Simulation summary

r2SCAN meta-GGA predicts that lead diselenide (#140) has a calculated band-gap energy of 0.1 eV.

PBE+D3(BJ) predicts that Na2HOI (Pnma) (remark: doubtful: it includes the strain energy of another functional's geometry) has a formation enthalpy of -1.4 eV per atom.

DFT (PBEsol) predicts that alpha-quartz silica ((0001)-plane biaxial strain: -1.2%) has a lowest optical phonon frequency at Γ (imaginary shown as negative) of 124.6 cm⁻¹, a κ_l,avg (300 K) of 6.147 W m⁻¹ K⁻¹, a lattice contribution to the thermal conductivity normal to the c axis at 300 K of 4.668 W m⁻¹ K⁻¹, a lattice contribution to the c-axis thermal conductivity at 300 K of 9.107 W m⁻¹ K⁻¹ and a directionally averaged lattice thermal conductivity at 300 K without isotope scattering of 6.160 W m⁻¹ K⁻¹. As measured, unstrained SiO2 (low quartz, P3121) has a thermal conductivity of 6.5 W/(m K) (single crystal, in the basal plane, 298 K). As measured, unstrained SiO2 (low-quartz, P3121) has a thermal conductivity of 7.6 W/(m K) (298 K, average over crystal directions). As measured, unstrained SiO2 (quartz, P3121) has a thermal conductivity of 0.104 W/(cm K) (single crystal, along c, 300 K, recommended values, high purity).

VASP (HSE06 on PBE+U geometries) predicts that the 10 nm Ga₁₈In₁₈N₃₆ film with Li–O defect complexes has a defect level (VBM = 0) of 0.7201 eV, a capture barrier for electrons of 0.0474 eV and a log10 of the nonradiative SRH lifetime of -9.04 s.

r2SCAN meta-GGA predicts that Ta2MoH2 (C2/c) has a cell volume per atom of 11 Å^3/atom.

r2SCAN meta-GGA gives Co4Be3Si (Im-3m) a magnetization M of 0.0 Bohr magnetons per atom.

r2SCAN meta-GGA gives C15 YNi₂ an electrical resistivity at 300 K of 24 μΩ cm. Experiment gives YNi2 (F-43m) a resistivity of 123.2 μΩ cm (polycrystal, 300 K).

DFT (PBEsol) gives Li2IrGa (F-43m) a ρ of 8.695 g/cm^3, an average nearest-neighbor distance of 2.577 angstrom, an a-axis lattice constant of 5.950 angstrom and an average Ir-site bond length (8 nearest neighbors) of 2.577 angstrom.

DFT-LDA gives TlYS₂ (#166) a lowest optical phonon frequency at Γ (imaginary shown as negative) of 53.76 cm⁻¹.

DFT (PBEsol) predicts that HfWAlC (P-6m2) has a cell volume per atom of 14 Å^3/atom.

r2SCAN meta-GGA gives GdNiGeH₂ (#194) a ρ of 8.15 g/cm^3, an energy relative to competing phases of -21 meV atom⁻¹, a cohesive energy (E_coh) of 4.09 eV per atom and a Fermi-level density of states of 0.27 per eV per atom.

PET-OMAD-S (machine-learned potential) predicts that alpha-Zr (P63/mmc) (at 2 GPa) has a cell volume per atom of 22 Å^3/atom. When Zr (P63/mmc) at ambient pressure is measured, the volume is 23.28 Å³/atom (diffraction).

r2SCAN+U predicts that NaCoF₄ (#14) has a calculated band-gap energy of 2.6 eV.

a Pourbaix diagram (r2SCAN, with tabulated energies of ions and oxides) predicts that Li₃MgPd₂Si₂ (#160) (pH: 7) has a Pourbaix decomposition energy at pH 7 and 1.23 V of 4.37 eV per atom, a proportion of atoms other than O and H forming aqueous or gaseous species at 1.23 V and pH 7 of 75 % and a volume ratio of oxygen-containing solid products to the parent phase at pH 7 and 1.23 V of 0.5.

MACE-MPA-0 (machine-learned potential) gives WSiC₂ (#115) an incompressibility of 199 GPa.

r2SCANh predicts that AcGaO₃ (#221) has a calculated minimum direct band gap of 5.02 eV and a ρ of 9.41 g/cm^3.